DFT results

Compound; Space group; Case; Theory; Remark; Result; experiment
potassium thioantimonate (K₃SbS₄); Cmc2₁, No. 36; (010) facet; r2SCAN+rVV10; -; surface energy σ 0.3 J/m2; -
Hg1 Li2 Se4 Si1; P4̄2m, No. 111; -; hybrid DFT (HSE06); -; calculated Eg 2.1 eV; -
B4 Ir2 La2 Rh3; Fmmm, No. 69; -; DFT (r2SCAN); -; "450 nm reflectance 43 %; 550 nm reflectance 47 %; 633 nm reflectance 50 %; 650 nm reflectance 51 %"; -
Zn2SnGeN4; I-4; -; DFT (r2SCAN); -; C16 -1.2 GPa; -
Br3 Pa1; P1̄, No. 2; -; r2SCAN+rVV10; -; "electron effective mass at 27° from the normal to the ac plane 2.2 m0; me* at 15° from [11̄1̄] 3.5 m0; me* at 23° from [101] 5.2 m0"; -
CrB-type yttrium monosilicide; Cmcm, No. 63; -; r2SCAN+rVV10; -; average volume per atom 22 Å³ per atom; -
Ga1 Pd1 Pt1 Ti1; F4̄3m, No. 216; -; DFT (r2SCAN); -; N(EF) including spin-orbit coupling 0.71 per eV per atom; -
antimony trisulfide (Sb₂S₃); P2₁/c, No. 14; 300 K; r2SCAN+rVV10; -; "phononic part of the thermal conductivity 1.8 W m-1 K-1; κ_lat without phonon-isotope scattering 1.9 W m-1 K-1; lattice thermal conductivity including grain-boundary scattering (100 nm grains) 1.4 W m-1 K-1; phonon thermal diffusivity 1.3 mm²/s; volumetric specific heat at constant volume 1.47 MJ/(m³ K); heat-capacity-weighted anharmonic phonon linewidth as a percentage of frequency 1.8"; Sb2S3 (Pnma): thermal conductivity 1.3 W/(m K) (300 K)
Ge2 Hf1 O7 Sn1; C2, No. 5; -; DFT (r2SCAN); -; "refractive index for light polarized at θ = 9° from z and φ = 180° from x 1.993; refractive index nb (E ∥ b) 2.029; refractive index for light polarized at θ = 81° from z and φ = 0° from x 2.078"; -
F9 Hg1 Rb3 Zn2; P3̄m1, No. 164; -; DFT (r2SCAN); -; "E above hull 2 meV per atom; energy of cohesion 3.51 eV per atom; mass density 5.51 g/cm^3; energy of formation including the spin-orbit interaction -2.601 eV per atom"; -
BaPdGe3; Cmcm; -; DFT (r2SCAN); -; "Vzz(Ba) 3.45 ×10²¹ V/m²; Ba-site field-gradient asymmetry parameter 0.24; Ba quadrupolar coupling constant CQ (absolute value) 19.7 MHz; highest Ba NQR frequency 9.93 MHz; Vzz(Pd) -1.95 ×10²¹ V/m²; Pd-site field-gradient asymmetry parameter 0.12"; -
hexagonal gallium telluride; -; hole transport; r2SCAN+SOC; The undoped crystal's own electrons and holes change the coefficient by 10 μV/K or more up to 10¹⁸ per cm³ at 600 K and up to 10¹⁹ at 900 K, and the second set's often at heavier doping and lower temperature too. Those values hang on the gap, and on giving electrons and holes the same relaxation time. r2SCAN usually makes a gap too narrow. HSE06 gives these bands a gap of 0.78 eV; "Seebeck coefficient α for a doping density of 1e+18/cm³ at 600 K 348 uV/K; Seebeck coefficient α for a doping density of 1e+19/cm³ at 600 K 260 uV/K; Seebeck coefficient α for a doping density of 1e+20/cm³ at 600 K 102 uV/K"; -